| Crystal | Symmetry | System | Functional | Result |
|---|---|---|---|---|
| BaBi2O6 | P-31m | pH: 7 | a Pourbaix diagram (r2SCAN, with tabulated energies of ions and oxides) | Pourbaix decomposition energy at pH 7 and 1.23 V 0.14 eV/atom; mole fraction of constituent elements other than O and H leached or evolved as gas at 1.23 V, pH 7 33 %; PBR based on oxygen-containing solid products (pH 7, 1.23 V) 0.5 |
| Si(CN2)2 | Pn-3m | pH: 7 | a Pourbaix diagram (r2SCAN, with tabulated energies of ions and oxides) | Pourbaix decomposition energy at pH 7 and 1.23 V 2.96 eV/atom; mole fraction of constituent elements other than O and H leached or evolved as gas at 1.23 V, pH 7 100 %; PBR based on oxygen-containing solid products (pH 7, 1.23 V) 0.0 |
| Al11S16 | P-4m2 | pH: 7 | a Pourbaix diagram (r2SCAN, with tabulated energies of ions and oxides) | Pourbaix decomposition energy at pH 7 and 1.23 V 5.91 eV/atom; mole fraction of constituent elements other than O and H leached or evolved as gas at 1.23 V, pH 7 59 % |